Computed values

According to r2SCAN+rVV10, amorphous B45N45H10 at 2.559 g/cm³ (remark: a learned potential made the glass) has a vibrational entropy at 300 K of 0.735 k_B per atom and a zero-point energy of 164 meV/atom.
According to r²SCAN, trigonal TiVC [P3m1] has an energy above hull of 97 meV/atom, a cohesive energy of 6.26 eV/atom, a states at Fermi level of 0.62 per eV per atom, an unenhanced Sommerfeld coefficient of 4.38 mJ/(mol K²) and a density of 5.17 g/cm³.
At the r²SCAN level, tetragonal VCoRhZn [P4mm] shows an energy above hull of 37 meV/atom, a cohesive energy of 4.38 eV/atom, a states at Fermi level of 0.58 per eV per atom, an unenhanced Sommerfeld coefficient of 5.44 mJ/(mol K²) and a density of 9.09 g/cm³.
According to PET-OMAD-S (machine-learned potential), Nb3Ir [Pm-3n] has a lowest optical phonon at the zone centre (negative if imaginary) of 107.9 cm⁻¹, a mean linear thermal expansion coefficient at 300 K of 6.408 10⁻⁶/K, a mean Grüneisen parameter at 300 K of 1.666, a heat capacity at constant pressure at 300 K of 96.56 J/(mol K) and an entropy at 298.15 K of 143.04 J/(mol K).
At the r²SCAN level, hexagonal SrPd4Zn6 [P-6m2] shows an energy above hull of 97 meV/atom, a cohesive energy of 2.90 eV/atom, a states at Fermi level of 0.42 per eV per atom, an unenhanced Sommerfeld coefficient of 10.8 mJ/(mol K²) and a density of 8.06 g/cm³.
At the r²SCAN level, tetragonal LaFeCN [P4/nmm] shows an energy above hull of 213 meV/atom, a cohesive energy of 5.80 eV/atom, a states at Fermi level of 0.24 per eV per atom, an unenhanced Sommerfeld coefficient of 2.24 mJ/(mol K²) and a density of 7.22 g/cm³.
According to r²SCAN, orthorhombic CoNi2P [Pnma] has an energy above hull of 88 meV/atom, a cohesive energy of 4.68 eV/atom, a states at Fermi level of 0.38 per eV per atom, an unenhanced Sommerfeld coefficient of 3.56 mJ/(mol K²) and a density of 7.84 g/cm³.
According to PBEsol+DMFT, tetragonal MoAl4 [I4/m] has an electronic heat capacity coefficient γ of 8.015 mJ/(mol K²).
According to r²SCAN, hexagonal PbTaSe2 [P-6m2] has an energy above hull of 73 meV/atom, a cohesive energy of 4.65 eV/atom, a states at Fermi level of 0.38 per eV per atom, an unenhanced Sommerfeld coefficient of 3.52 mJ/(mol K²), a density of 9.68 g/cm³ and a formation energy with spin-orbit coupling of -0.692 eV/atom. As measured, it has a Sommerfeld coefficient of 5.96 mJ/(mol K²) (from the heat capacity, on a single crystal).
According to r²SCAN, cubic BaAu [Pm-3m] has an energy above hull of 27 meV/atom, a cohesive energy of 3.49 eV/atom, a states at Fermi level of 0.81 per eV per atom, an unenhanced Sommerfeld coefficient of 3.82 mJ/(mol K²), a density of 8.75 g/cm³ and a formation energy with spin-orbit coupling of -0.749 eV/atom.
At the PBEsol+DMFT level, tetragonal Ti2FeIr2PdAl2 [P-4m2] shows an electronic heat capacity coefficient γ of 15.832 mJ/(mol K²).
According to PBEsol+DMFT, tetragonal TiZnBi [I4/mmm] has an electronic heat capacity coefficient γ of 7.641 mJ/(mol K²).
According to PBEsol+DMFT, Ni2Se3 [R-3] has an electronic heat capacity coefficient γ of 7.615 mJ/(mol K²).
According to r²SCAN, tetragonal Hf3Rh [P4/mmm] has an energy above hull of 30 meV/atom, a cohesive energy of 6.58 eV/atom, a states at Fermi level of 0.94 per eV per atom, an unenhanced Sommerfeld coefficient of 8.88 mJ/(mol K²), a density of 13.57 g/cm³ and a formation energy with spin-orbit coupling of -0.455 eV/atom.
At the r²SCAN level, orthorhombic ZnScInS4 [Imma] shows a vibrational entropy (50 K) of 19.6 J/(mol K), a vibrational entropy (100 K) of 63.0 J/(mol K), a vibrational entropy (200 K) of 146.3 J/(mol K), a vibrational entropy (298 K) of 206.5 J/(mol K), a vibrational entropy (600 K) of 322.7 J/(mol K) and a vibrational entropy (1000 K) of 410.9 J/(mol K).
At the r2SCAN+rVV10 level, monoclinic BaS2F10 [C2/c] shows a vibrational entropy (50 K) of 47 J/(mol K), a vibrational entropy (100 K) of 118 J/(mol K), a vibrational entropy (200 K) of 240 J/(mol K), a vibrational entropy (298 K) of 337 J/(mol K), a vibrational entropy (600 K) of 536 J/(mol K) and a vibrational entropy (1000 K) of 694 J/(mol K).
According to r2SCAN+rVV10, orthorhombic Ca3BiP [Pnma] has an isochoric heat capacity (50 K) of 46.0 J/(mol K), an isochoric heat capacity (100 K) of 83.0 J/(mol K), an isochoric heat capacity (200 K) of 110.0 J/(mol K), an isochoric heat capacity (298 K) of 117.5 J/(mol K), an isochoric heat capacity (600 K) of 123.0 J/(mol K) and an isochoric heat capacity (1000 K) of 124.0 J/(mol K).
At the r²SCAN level, orthorhombic Hf4AgN2 [Cmcm] shows an energy above hull of 60 meV/atom, a cohesive energy of 6.53 eV/atom, a states at Fermi level of 0.31 per eV per atom, an unenhanced Sommerfeld coefficient of 5.18 mJ/(mol K²), a density of 13.1 g/cm³ and a formation energy with spin-orbit coupling of -1.119 eV/atom.
According to r²SCAN, monoclinic MnRhTiS4 [Cm] has a vibrational entropy (50 K) of 14.0 J/(mol K), a vibrational entropy (100 K) of 53.9 J/(mol K), a vibrational entropy (200 K) of 133.7 J/(mol K), a vibrational entropy (298 K) of 193.9 J/(mol K), a vibrational entropy (600 K) of 309.4 J/(mol K) and a vibrational entropy (1000 K) of 396.9 J/(mol K).
At the PBEsol+DMFT level, trigonal NbCrMo2C2N2 [P-3m1] (-1.5% [11-20] uniaxial strain) shows an electronic heat capacity coefficient γ of 7.656 mJ/(mol K²).
At the r²SCAN level, tetragonal ZrTiNb2 [P4mm] shows an energy above hull of 50 meV/atom, a cohesive energy of 5.76 eV/atom, a states at Fermi level of 1.33 per eV per atom, an unenhanced Sommerfeld coefficient of 12.52 mJ/(mol K²) and a density of 7.01 g/cm³.
At the r²SCAN level, rhombohedral CaNi2CuGa4 [R-3m] shows an energy above hull of 101 meV/atom, a cohesive energy of 3.67 eV/atom, a states at Fermi level of 0.39 per eV per atom, an unenhanced Sommerfeld coefficient of 7.36 mJ/(mol K²) and a density of 6.49 g/cm³.
According to r²SCAN, monoclinic Hf3Ni7P4 [C2/m] has an energy above hull of 0.0 meV/atom, a cohesive energy of 5.59 eV/atom, a states at Fermi level of 0.40 per eV per atom, an unenhanced Sommerfeld coefficient of 13.2 mJ/(mol K²), a density of 10.1 g/cm³ and a formation energy with spin-orbit coupling of -0.931 eV/atom.
At the r2SCAN+rVV10 level, monoclinic Ge2Se3S [Cm] shows a vibrational entropy (50 K) of 42.0 J/(mol K), a vibrational entropy (100 K) of 92.4 J/(mol K), a vibrational entropy (200 K) of 169.2 J/(mol K), a vibrational entropy (298 K) of 222.0 J/(mol K), a vibrational entropy (600 K) of 322.2 J/(mol K) and a vibrational entropy (1000 K) of 397.8 J/(mol K).